DFT results

| formula | space group | case | method | remark | result | measured |
|---|---|---|---|---|---|---|
| TaV2B4 | Immm | - | DFT (PBE) | - | ρ_calc 8.42 g/cm^3; energy relative to competing phases 7 meV atom⁻¹; energy of cohesion 7.07 eV/atom; electronic density of states at the Fermi level N(E_F) 0.40 per eV per atom | - |
| rhombohedral perovskite cesium germanium bromide | - | - | DFT (PBE) | - | ρ_calc 3.87 g/cm^3; energy of cohesion 2.86 eV/atom | - |
| LiI (lithium iodide) | P6_3mc | - | perturbation theory for the dielectric response (r2SCAN) | - | clamped-ion dielectric constant ε_∞ for polaron modeling 3.07 | - |
| Ga1 In3 Se4 | Pm | ultrathin sheet, 1-layer slab | PBE+D3(BJ) | - | cleaving energy 0.30 J/m2 | - |
| Lu2HfH2O4 | P-3m1 | - | r2SCAN meta-GGA | - | ρ_calc 9.61 g/cm^3; energy relative to competing phases 66 meV atom⁻¹ | - |
| Ni1 Tb1 Zn1 | Cmcm | - | r2SCAN meta-GGA | - | volume 18.3 Å³ per atom | - |
| Al2 Si2 Y1 | P-3m1 | - | DFT (PBEsol) | - | volume 19.6 Å³ per atom | volume 20.06 Å³/atom (diffraction) |
| rutile SnO2 | P42/mnm | - | DFT (PBEsol) | - | a-axis lattice constant 4.773 Å; c 3.217 Å; ρ_calc 6.830 g/cm^3; average distance from each atom to its closest neighbor 2.067 Å; d_min(O–first shell) 2.067 Å; longest O–neighbour distance in the first coordination sphere 2.073 Å | a = 4.74 Å, density 7 g/cm³ (cassiterite, synthetic) |
| K2BaSnTe4 | I-42m | - | r2SCAN meta-GGA | - | ρ_calc 4.59 g/cm^3; energy relative to competing phases 5 meV atom⁻¹; energy of cohesion 3.17 eV/atom | K2BaSnTe4 (cubic): density 4.745 g/cm³ (single crystal, calculated from X-ray cell) |
| VMo2NiB3 | Cmcm | - | r2SCAN+rVV10 | - | ρ_calc 8.07 g/cm^3; energy relative to competing phases 5 meV atom⁻¹; energy of cohesion 6.45 eV/atom; electronic density of states at the Fermi level N(E_F) 0.29 per eV per atom | - |
| NbOBr2 (niobium oxide dibromide) | P-1 | - | r2SCAN+D4 | - | volume 23.3 Å³ per atom | - |
| K2PdCl4 (potassium tetrachloropalladate(II)) | P4/mmm | - | DFT (PBEsol) | - | ρ_calc 2.714 g/cm^3; average distance from each atom to its closest neighbor 2.555 Å; a-axis lattice constant 6.985 Å; c 4.093 Å; mean nearest-neighbor distance d_NN(Cl) 2.292 Å | density 2.67 g/cm³ (298 K), a = 7.054, c = 4.108 Å (tetragonal) |
| Cl3 Co1 H3 O1 | P6_3 | - | r2SCAN meta-GGA | - | volume 15.7 Å³ per atom | - |
| Al1 Cu2 Pt1 | Fm-3m | - | EAM (force field) | without LO-TO splitting | ω_max(Γ) 295 cm-1 | - |
| Bi1 Sn1 | - | (100) thin film, approx. thickness 9 Å, Pb instead of the outermost Sn | DFT (PBEsol) | doubtful | electronic density of states near the Fermi level (within about 0.2 eV) 0.474 states/eV per atom | - |
| CdI2-type hafnium disulfide | - | ultrathin sheet, thickness of 3 layers | PBE+D3(BJ) | - | cleaving energy 0.43 J/m2 | - |